[r2SCAN+rVV10] beta-AgI: enthalpy of formation = -0.25 eV atom⁻¹; vs measured: formation enthalpy -62 kJ/mol (at 298 K, from a thermochemical table)
[r2SCAN+D3(BJ)-ATM] Bi2OSe2 (space group Cmc21) (remark: doubtful: it includes the strain energy of another functional's geometry): enthalpy of formation = -0.69 eV atom⁻¹
[r2SCAN] BaBe2N2 (space group I4/mcm, tetragonal): enthalpy of formation = -1.15 eV atom⁻¹
[r2SCAN+rVV10] C18H20O4 (space group P-1): enthalpy of formation = -0.19 eV atom⁻¹
[HSE06] CoPtFe6 (space group P-6m2, hexagonal) (remark: not the ground state; doubtful: it includes the strain energy of another functional's geometry): enthalpy of formation = -0.10 eV atom⁻¹
[LDA] Hf3S3Se2Te (space group Cm, monoclinic) (remark: doubtful: it includes the strain energy of another functional's geometry): enthalpy of formation = -1.47 eV atom⁻¹
[MACE-MPA-0 (a learned potential that was trained on PBE), at its own relaxed structure and not DFT's] pyrite-type OsS2: enthalpy of formation = -0.36 eV atom⁻¹; vs measured: formation enthalpy -34.9 kcal/mol (298 K)
[r2SCAN+rVV10] FrK4H5 (space group C2/m, monoclinic): enthalpy of formation = -0.27 eV atom⁻¹
[r2SCAN+rVV10] InSb0.978N0.022 (space group F-43m, cubic), disordered solid solution: enthalpy of formation = -0.18 eV atom⁻¹
[r2SCAN] K2MoCl4Br2 (space group I4/mmm, tetragonal): enthalpy of formation = -1.60 eV atom⁻¹
[vdW-DF-cx] ordered K0.5Na2.5H2F (space group Cmmm, orthorhombic): enthalpy of formation = -1.15 eV atom⁻¹
[PET-OMat-S (machine-learned potential)] Y6AlGaN2 (space group Fm-3m): enthalpy of formation = -1.01 eV atom⁻¹
[r2SCANh] Sn24Ge7O37(CO3) (space group P1, triclinic), nonmagnetic calculation: enthalpy of formation = -1.42 eV atom⁻¹
[r2SCAN+rVV10] Ba2OTe (space group P4/nmm, tetragonal): enthalpy of formation = -2.52 eV atom⁻¹
[r2SCAN] Mg2ZrNi4Ge (space group P4/mmm, tetragonal): enthalpy of formation = -0.21 eV atom⁻¹
[GAM] Cd2PbSiBi4 (space group I-42m, tetragonal) (remark: doubtful: it includes the strain energy of another functional's geometry): enthalpy of formation = 0.27 eV atom⁻¹